Measured properties

formula	volume of the unit cell (measured)
S (Pnnm, 24 atoms per cell, diffraction)	625.1 Å³, or 26.05 Å³ per atom
Ce5Ir4 (Pnma, Z = 4, diffraction)	837.9 Å³, or 23.28 Å³ per atom
Ba2CaWO6 (I4/m, 20 atoms per cell, diffraction)	295.3 Å³, or 14.76 Å³ per atom
MoS2 (hexagonal, P63/mmc, Z = 2)	106.3 Å³, or 17.71 Å³ per atom
NaFeSe2O8 (C2/m, 24 atoms per cell, diffraction)	320.1 Å³, or 13.34 Å³ per atom
BH16AuC6N4F4 (C2/c, Z = 4, 90 K, diffraction)	1196 Å³, or 9.34 Å³ per atom
Co3W3C (E9_3, Fd-3m, Z = 16)	1360 Å³, or 12.15 Å³ per atom
SrTe (cF8, Fm-3m, Z = 4)	295.4 Å³, or 36.93 Å³ per atom
K2NaNiF6 (Fm-3m, 40 atoms per cell, powder)	553.4 Å³, or 13.83 Å³ per atom
C17H11S2 (C2/m, Z = 4, 150 K, diffraction)	1340 Å³, or 11.16 Å³ per atom